Calculated properties

| Formula | Symmetry | System | Functional | Remark | Calculated band gap [eV] | lab value |
|---|---|---|---|---|---|---|
| cubic FeSbV | - | at 6 GPa | DFT (LDA) | - | 0.29 | - |
| AgMgY | P6₃/mmc, #194 | - | DFT (PBE) | - | 0.00 | - |
| Br₂Ge | P-3m1, #164 | - | hybrid DFT (HSE06) | - | 2.92 | - |
| AlCl₄Cu | I-4, #82 | - | DFT (r2SCAN) | - | 3.18 | AlCl4Cu (P-42c): optical gap 4.39 eV (powder, diffuse reflectance) |
| Na₂O₃Si | Cmc2₁, #36 | - | r2SCANh | - | 5.54 | - |
| ORb₂ | Pnma, #62 | - | r2SCAN+rVV10 | - | 2.61 | - |
| CuRb₂Sb | Cmcm, #63 | - | hybrid DFT (HSE06) | - | 1.74 | - |
| KLiSe₃ | Cmc2₁, #36 | - | DFT (PBE) | - | 0.86 | - |
| As₄K₄Mn₂Ti | I-42m, #121 | - | r2SCANh | - | 1.44 | - |
| Bi₂STe₂ | R3m, #160 | - | HSE06+D3 | - | 0.29 | Bi2STe2 (R-3m): band gap 0.22 eV (polycrystal, from the Seebeck coefficient against temperature) |
| monoclinic Ag₂CO₃ | - | - | hybrid DFT (HSE06) | - | 1.88 | band gap 2.5 eV (monoclinic) |
| AlAs₂CuNa₂ | Pccm, #49 | - | DD-r2SCANH with spin-orbit coupling | - | 1.57 | - |
| BiBr₃Ca₃ | Pm-3m, #221 | - | r2SCAN+rVV10 | - | 1.91 | - |
| RbCuAlN2 | P-4m2 | +1% biaxial strain in the (001) plane, other dimensions held | AM05 | - | 0.00 | - |
| S₁₁Ta₂Tl₄ | P-1, #2 | - | hybrid DFT (HSE06) | - | 2.13 | - |
| Cu₄S₃Tl | P4/mmm, #123 | - | DFT (r2SCAN) | - | 0.00 | - |
| InGa2N3 | P3m1 | on the lattice of InAl2N3 | WC | - | 0.70 | - |
| ZrHfC2 | P-6m2 | - | r2SCAN+rVV10 | - | 0.00 | - |
| GaAlO3 | R3m | +1.5% biaxial strain in the (0001) plane | rev-vdW-DF2 | doubtful | 2.37 | GaAlO3 (alloy, R-3c): band gap 6.45 eV (film, XPS energy-loss onset) |
| As₈O₁₃ | R3m, #160 | - | hybrid DFT (HSE06) | - | 5.28 | - |
| rock-salt SeSr | - | at 8 GPa | GW (G0W0@PBE) | - | 3.00 | SeSr (NaCl type, Fm-3m) at ambient pressure: band gap 3.81 eV (single crystal, 2 K, indirect, X conduction band to Gamma valence band) |
| Be3(SO4)2Cl2 | Fdd2 | - | hybrid DFT (HSE06) | - | 7.95 | - |
| MoO₆W | Pm, #6 | two-dimensional crystal, 1L | PBE0@PBE | - | 3.44 | - |
| rock-salt FLi | - | - | GW (G0W0@PBE) | - | 13.53 | band gap 14.2 eV |